Task: estimate the HSE06 result for Cs3Ca2At2Br5 in I4/mmm.
Answer: calculated bandgap 4.66 eV

Q: What does DD-r²SCANH with spin-orbit coupling give for CuZn3InS5 in P1, No. 1?
A: The calculated bandgap is 2.51 eV.

Task: estimate the rVV10 result for GeBi4Te7 in P-3m1, No. 164 (+1.5% shear strain between [1-100] and [0001]).
Answer: calculated bandgap 0.38 eV
As measured, unstrained GeBi4Te7 (P-3m1) has a band gap of 0.21 eV (powder, temperature dependence of resistivity in the intrinsic region).

Task: estimate the HSE06 result for TbInO3 in P63cm (on the r2SCAN structure) (remark: 4f levels left out).
Answer: calculated bandgap 3.53 eV

Task: estimate the HSE06 result for MgCu6Ge2 in P4/mmm.
Answer: calculated bandgap 0.00 eV

Q: What does TASK give for MnGa2O4 in P-3m1, No. 164 (remark: not the ground state)?
A: The calculated bandgap is 0.00 eV.

Q: What does HSE06 give for NaSeH in R3m, No. 160?
A: The calculated bandgap is 3.54 eV.

Task: estimate the HSE06 result for SrSi(AsO4)2 in C2/m, No. 12.
Answer: calculated bandgap 5.56 eV

Task: estimate the HSE06 result for YInPo2 in R-3m, No. 166.
Answer: calculated bandgap 0.17 eV

Q: What does r2SCAN give for YScIn2N4 in P4/mmm, No. 123?
A: The calculated bandgap is 0.42 eV.

Q: What does HSE06 give for CdGa3SnP5 in P1?
A: The calculated bandgap is 1.99 eV.

Q: What does r²SCAN+rVV10 give for K8OI3Cl3 in R-3m, No. 166?
A: The calculated bandgap is 2.28 eV.

Task: estimate the r2SCAN result for MgCrN2 in P63/mmc (remark: doubtful: the gap is so narrow that the bands may be crossed or inverted).
Answer: calculated bandgap 0.10 eV

Q: What does optB88-vdW give for TiRuRhAl(110) surface in F-43m, No. 216 (8.5 Å film)?
A: The calculated bandgap is 0.00 eV.

Task: estimate the HSE06 result for RbAgBr2 in P4/nmm.
Answer: calculated bandgap 2.92 eV

Task: estimate the HSE06 result for Tl3Mg2SbS6 in C2/m.
Answer: calculated bandgap 0.55 eV